First-principles data

When Ag1 Ba2 Ca1 Sr1 (space group P4/mmm) is calculated with PBEsol, the elastic constant C33 is 30.60 GPa, the elastic constant C44 is 8.17 GPa, the Drude plasma energy (mean over directions) is 2.277 eV, the Drude plasma energy (in the basal plane) is 2.315 eV, the Drude plasma energy (along c) is 2.201 eV and the resistivity times mean free path, ρλ (mean over directions) is 36.74 10⁻¹⁶ Ω m².

We ran r2SCAN+rVV10 on P4/nmm ThOSe(001) on Fm-3m CaSe(100) and found that its work of separation is 0.905 J/m², its shortest distance across is 2.80 Å and its interface dipole is 1.34 eV.

We ran r2SCAN+rVV10 on In2ClF (space group P21/m) and found that its mean Bader charge (In) is 0.78 e, its mean Bader charge (Cl) is -0.72 e and its mean Bader charge (F) is -0.84 e.

We ran r2SCAN+rVV10 on a (101)-oriented surface of Al1 Pb2 Zr5 (space group I4/mcm) (9.9 Å thick film) (remark: doubtful: it includes the strain energy of another functional's geometry) and found that its surface energy is 1.80 J/m2.

We ran r²SCAN on LiSrB3S6 (space group Cc) and found that its volume is 21.1 Å³/atom. In the lab, LiSrB3S6 (Cc) shows a volume of 20.75 Å³/atom (diffraction).

We ran r²SCAN on Mg3Au2In (space group P-3m1) and found that its density is 8.51 g/cm³, its energy above competing phases is 34 meV/atom, its cohesive energy is 2.85 eV/atom and its states at Fermi level is 0.25 per eV per atom.

We ran r2SCAN with HSE06 band edges on a F interstitial in C (space group Fd-3m) (in the growth environment that most promotes this defect) and found that its formation energy with Fermi level in mid gap is 13.24 eV.

We ran MACE-MPA-0 (machine-learned potential) on Cs2SiCl6 (space group Fm-3m) and found that its lowest optical phonon at the zone centre (negative if imaginary) is 46.01 cm⁻¹.

When Cu2 Ge1 K2 S4 (space group P2/c) is calculated with r2SCAN + SOC, the r2SCAN gap with the coupling is 1.69 eV. Measurements on Cu2 Ge1 K2 S4 (monoclinic) find a band gap of 2.3 eV (single crystal).

When YScSi2O7 (space group C2) is calculated with r²SCAN (remark: signs depend on the cell's orientation), the Pockels coefficient (r12) is 0.08 pm/V and the Pockels coefficient (r22) is -0.07 pm/V.

We ran r²SCAN on Pd1 Rh1 Ti1 Zn1 (space group F-43m) and found that its states at the Fermi level is 0.78 per eV per atom.

We ran HSE06 on NaGdSe2 (space group R-3m) and found that its calculated least direct gap is 2.64 eV.

We ran r2SCAN with HSE06 band edges on a N vacancy in Li1 N3 (space group C2/m) (Wyckoff 2d, x = 0, y = 0.5, z = 0.5, chemical potentials from the competing phases the host would decompose into) and found that its formation energy with Fermi level at valence band top (charge +1) is -2.80 eV, its formation energy with Fermi level at valence band top (charge 0) is 0.60 eV and its formation energy with Fermi level at valence band top (charge -1) is 4.91 eV.

We ran r²SCAN on Ca2Cu2Si (space group C2/c) and found that its elastic constant (C46) is 5.2 GPa.

We ran r²SCAN on K2Mg(SeO3)2 (space group R-3m) and found that its quadrupole coupling size (Mg) is 1.44 MHz, its highest NQR line (Mg) is 0.433 MHz, its field gradient Vzz (Se) is -34.6 ×10²¹ V/m², its field gradient's asymmetry (Se) is 0.00, its field gradient Vzz (O) is 13.6 ×10²¹ V/m² and its field gradient's asymmetry (O) is 0.01.

When In1 O3 Sc1 (space group R-3) is calculated with r2SCAN shifted to the HSE06 gap, the refractive index at 589 nm (across c) is 2.05 and the refractive index at 589 nm (along c) is 2.00.

When Al2 Fe1 Hf3 Zr3 (space group P-62m) is calculated with r²SCAN, the electrons per atom (filled shells, Al 3p) is 2.4 and the band centre from the Fermi level (filled shells, Al 3p) is -1.97 eV.

When SrTi(BO3)2 (space group R-3) is calculated with r²SCAN, the lattice thermal conductivity in its best direction at 300 K by the Boltzmann equation in r2SCAN is 6.56 W/(m K).

We ran r²SCAN on FeNi5Cu2 (space group I4/mmm) and found that its log moment slope with log volume is 0.53 and its hydrostatic bulk modulus is 200 GPa.

We ran r²SCAN on As4 Ba1 Co4 La1 (space group P4/mmm) and found that its largest spin moment within a sphere is 0.99 μB and its best other order less best altermagnet is -156 meV per magnetic atom.

When B2 La1 Lu1 O6 (space group R-3) is calculated with r²SCAN, the shear modulus is 48 GPa and the Young's modulus is 129 GPa.

When Cr1 O6 Pd1 Ta1 (space group P4_2nm) is calculated with r2SCAN+U, the sizes of spin moments (with spin-orbit coupling, Cr) is 2.35 μB.

When Ca on Mg's site in CaMg3SiN4 (space group I41/a) (site 16f at 0.01 0.38 0.32) is calculated with r2SCAN with HSE06 band edges, the zero phonon line (electron capture at charge +1) is 3.25 eV, the relaxation energy (electron capture at charge +1) is 0.71 eV, the mean phonon energy (electron capture at charge +1) is 69 meV, the lower bound on the Huang Rhys factor (electron capture at charge +1) is 10.3, the classical barrier to nonradiative capture (electron capture at charge +1) is 2.26 eV and the emission peak if radiative (electron capture at charge +1) is 2.54 eV.

When Ni8B2As (space group C2/m) is calculated with r²SCAN, the reflectance (450 nm) is 53 %, the reflectance (550 nm) is 58 %, the reflectance (633 nm) is 61 % and the reflectance (650 nm) is 62 %.

When Ta3Sb4 (space group P63/m) is calculated with r2SCAN+rVV10, the net moment is 0.00 μB/atom.

When Ga2 La1 Mg1 Ni2 (space group P-3m1) (biaxially strained by +1.6% in the (0001) plane) is calculated with PBEsol+DMFT, the largest lasting moment of a d shell in the paramagnet is 0.058 μB, the largest instantaneous moment of a d shell is 0.972 μB and the mass enhancement of the quasiparticles is 1.157.

When FrCdCmSe3 (space group Cmcm) is calculated with r2SCAN+rVV10, the electron density of states mass is 0.28 m_e, the effective density of conduction states at 300 K is 3.7e+18 per cm³, the distance to the next conduction band of its spin is 0.15 eV, the hole mass is 1.3 m_e, the hole density of states mass is 2.0 m_e and the effective density of valence states at 300 K is 6.9e+19 per cm³.

When As1 Ni1 Zr1 (space group P6_3/mmc) is calculated with r²SCAN, the electrons per atom (filled shells, Zr 4d) is 3.2, the band centre from the Fermi level (filled shells, Zr 4d) is -2.62 eV, the electrons per atom (filled shells, Ni 3d) is 8.8, the band centre from the Fermi level (filled shells, Ni 3d) is -2.35 eV, the electrons per atom (filled shells, As 4s) is 1.5 and the band centre from the Fermi level (filled shells, As 4s) is -12.44 eV.

We ran PBEsol on Cd5S4Te (space group I-4m2) and found that its calculated smallest direct gap is 0.465 eV. Experiment gives CdS0.8Te0.2 (alloy, wurtzite, P63mc) an optical gap of 2.0 eV (film, direct allowed transition, optical transmission).

We ran PBEsol+DMFT on Mg1 N1 Rh1 (space group P4/mmm) and found that its largest lasting moment of a d shell in the paramagnet is 0.144 μB, its largest instantaneous moment of a d shell is 1.255 μB and its mass enhancement of the quasiparticles is 1.167.

We ran r²SCAN on Cu1 Pt3 Sr3 (space group C2/m) and found that its plasma frequency is 2.53 eV, its rms Fermi velocity is 5.02 ×10⁵ m/s, its resistivity times mean free path is 40.7 ×10⁻¹⁶ Ω m², its lowest plasma frequency is 1.91 eV, its highest plasma frequency is 3.22 eV and its resistivity times mean free path along best axis is 28.3 ×10⁻¹⁶ Ω m².

We ran PET-OMat-S (machine-learned potential) on Fe1 O1 Sc3 (space group Pm-3m) and found that its longitudinal speed of sound in a polycrystal is 6.530 km/s, its transverse speed of sound in a polycrystal is 3.865 km/s and its elastic Debye temperature is 491.7 K.